At the HSE06 hybrid DFT level, Bi vacancy in Ca2Bi2Se5 in P-3m1 (remark: further charges may be stable) shows a transition level above valence band (+1/-3) of 0.67 eV and a transition level below conduction band (+1/-3) of 0.77 eV.
According to r2SCAN+rVV10 with HSE06 band edges, P4/nmm BaZrN2(001) on Im-3 IrP3(100) has a valence offset (film less substrate) of -0.81 eV and a conduction offset (film less substrate) of 0.48 eV.
At the r2SCAN meta-GGA level, Li3P11 in Cm, #8 shows an energy above hull of 0.0 meV/atom, a cohesive energy of 3.33 eV/atom and a density of 2.07 g/cm³.
According to r2SCAN+rVV10, Mg3BN3 in P63/mmc has a volume of 12.3 Å³/atom. Experiment gives it a volume of 12.46 Å³/atom (diffraction).
According to r2SCAN meta-GGA, LaYGa2O6 in Pmc21, #26 (T = 600 K) has a frequency below which heat is carried (50%) of 64 cm-1 and a frequency below which heat is carried (90%) of 233 cm-1.
According to r2SCAN shifted to the HSE06 gap, Li4Dy3BiS8 in R-3m, #166 has a refractive index at 589 nm (across c) of 2.66 and a refractive index at 589 nm (along c) of 2.52.
According to r2SCAN+rVV10 with HSE06 band edges, orthorhombic KCuO2(110)/rhombohedral MoS2(0001) has a valence offset (film less substrate) of -0.415 eV and a conduction offset (film less substrate) of 1.12 eV.
At the r2SCAN+rVV10 level, AgInBr4 in P-42c, #112 shows a mean electron mass of 0.42 m_e.
At the r2SCAN+rVV10 level, Sc2GeSe4 in Fd-3m, #227 shows a bulk over shear modulus of 6.73, a longitudinal sound speed of 3.90 km/s, a transverse sound speed of 1.37 km/s, a mean sound speed of 1.56 km/s, a Debye temperature of 158 K and a minimum lattice thermal conductivity of 0.43 W/(m K).
According to BLYP, Mn2Zn5Ga in Pbam, #55 has a net moment of 0.66 μB/atom.
According to r2SCAN+rVV10, Tl2Pu2TiS6 in C2/m has a magnetisation of 0.40 T.
According to r2SCAN0, K2HfO3 in Cmcm, #63 has an electronic permittivity of 2.69, a lowest optical vibration at Γ of -67 cm⁻¹ and a highest vibration at Γ, with the longitudinal shift of 793 cm⁻¹.
According to r2SCAN meta-GGA, Ba2AgZn3 in Fmmm, #69 has an energy of formation of -0.23 eV/atom.
According to HSE06 hybrid DFT, YAgSe2 in P212121, #19 has an energy of formation of -1.44 eV/atom.
At the HSE06 hybrid DFT level, a V(S) center in lanthanum copper oxysulfide (LaCuOS) in P4/nmm, #129 (remark: further charges may be stable) shows a transition level above valence band (+2/0) of 0.70 eV, a transition level below conduction band (+2/0) of 2.19 eV, a transition level above valence band (0/-2) of 2.60 eV and a transition level below conduction band (0/-2) of 0.30 eV.
According to r2SCAN with HSE06 band edges, a F(O) center in Mg2ZnO3 in Cmc21, #36 (4a position (0, 0.33, 0.89), optimal growth conditions for forming this defect) has a formation energy with Fermi level at valence band top (charge +1) of -2.36 eV, a formation energy with Fermi level at valence band top (charge 0) of 1.82 eV and a formation energy with Fermi level at valence band top (charge -1) of 6.63 eV.
At the r2SCAN meta-GGA level, Y4PtIn12 in Im-3m shows a volume of 24.1 Å³/atom.
According to DD-RSH-CAM, Sn on Ga's site in AgGaSiSe4 in I-4 has a transition level above valence band (+1/0) of 1.78 eV, a transition level below conduction band (+1/0) of 1.31 eV, a transition level above valence band (0/-1) of 1.83 eV and a transition level below conduction band (0/-1) of 1.26 eV.
According to HSE06 hybrid DFT, TaWNb2C4 in Pmm2, #25 (remark: doubtful: it includes the strain energy of another functional's geometry) has an energy of formation of -0.21 eV/atom.
At the HSE06, corrected for spin-orbit coupling level, bismuth selenoiodide (BiSeI) in Pnma, #62 (remark: it relaxed far from the starting structure) shows an energy of formation of -0.36 eV/atom. In the lab, it shows a formation enthalpy of -102.7 kJ/mol, or -0.3548 eV/atom (powder, 298 K, EMF of concentration cells).
According to r2SCAN meta-GGA, a neutral V(O) center in LiCa3OsO6 in R-3c, #167 (in the oxygen-rich limit) has a defect formation energy of 4.96 eV.
According to r2SCAN+rVV10, BaSn2S5 in Pccn, #56 (T = 600 K) has a lattice thermal conductivity of 0.93 W/(m K), an isotopically pure lattice thermal conductivity of 0.94 W/(m K), a lattice thermal conductivity in 100 nm grains of 0.80 W/(m K), a lattice thermal diffusivity of 0.58 mm²/s, an isochoric heat capacity of 1.60 MJ/(m³ K) and a heat capacity weighted anharmonic linewidth percent of frequency of 5.0.
According to r2SCAN+rVV10, Sc5SnTe5 in C2/m has an elastic constant (C46) of -0.3 GPa.
According to r2SCAN+U shifted to the HSE06 gap, Ca2Ni3O8 in C2/m, #12 has a theoretical onset above band gap of 0.25 eV, an onset of direct absorption at 10 per μm of 3.08 eV, a direct absorption at 589 nm of 0.00 per μm and an efficiency of an ideal solar cell 0.5 μm thick by direct absorption of 7.6 %.